Calculated properties

Within HSE06+D3, orthorhombic C6H2Br2N2O (space group P2_12_12_1) (at p = 4 GPa) is found to have a volume of 11.9 Å³/atom. As measured, C6H2Br2N2O (P212121) at ambient pressure has a volume of 13.87 Å³/atom (200 K, diffraction). Within DFT (PBEsol), CoAg4Al3 (space group R3m) (no spin) is found to have a computed band gap of 0.00 eV. Within r2SCAN meta-GGA, Sc4IrAl (space group F-43m) is found to have a volume of 21.0 Å³/atom. Within r2SCAN+U, rhombohedral Fe5Cr(PO4)6 (space group R3) is found to have a field gradient Vzz (Cr) of 0.62 ×10²¹ V/m², a field gradient's asymmetry (Cr) of 0.00, a quadrupole coupling size (Cr) of 2.26 MHz and a highest NQR line (Cr) of 1.13 MHz. In2CrBr4 (space group I4/mmm) was studied in r2SCAN+U+rVV10, where its nearest neighbours (Cr–Br) equals 2.59 Å and its nearest neighbours (In–Br) equals 3.18 Å. Within r2SCAN+rVV10 with HSE06 band edges, rhombohedral RbDyS2(0001) on top of rhombohedral Al2O3(0001) (remark: 4f levels left out) is found to have a valence offset (film less substrate) of 2.58 eV and a conduction offset (film less substrate) of -2.48 eV. tetragonal AgAlSiTe4 (space group I-4) was studied in r2SCAN+rVV10, where its elastic constant (C16) equals 0.3 GPa. tetragonal barium cuprate (space group P4/nmm) was studied in r2SCAN meta-GGA, where its spin polarisation near the Fermi level equals -85.30 %. TaRu3Ga2 (space group P4/mmm) was studied in r2SCAN meta-GGA, where its states at the Fermi level equals 0.29 per eV per atom. Within DFT (PBEsol), ZnTe (space group P6422) is found to have a volume of 25.1 Å³/atom. When ZnTe (F-43m) is measured, the volume is 28.22 Å³/atom (diffraction). Within r2SCAN+rVV10 shifted to the HSE06 gap, monoclinic C5H9NO2PbS (space group P2_1) is found to have an onset of direct absorption at 1 per μm of 4.39 eV, a computed onset above band gap of 0.25 eV, an onset of direct absorption at 10 per μm of 4.41 eV, a direct absorption at 589 nm of 0.00 per μm and an efficiency of an ideal solar cell 0.5 μm thick by direct absorption of 0.0 %. Within r2SCAN meta-GGA, tetragonal ZrPd2Pt5 (space group I4/mmm) is found to have a resistivity rise at 300 K of 0.35 % per K, a resistivity at 77 K of 4.9 μΩ cm, a resistivity of 8nm wire along best of three axes at 300 K of 38 μΩ cm, a current weighted mean free path at 300 K of 6.6 nm, a Drude lifetime at 300 K of 12 fs and an electronic thermal conductivity by Wiedemann Franz at 300 K of 28 W/(m K).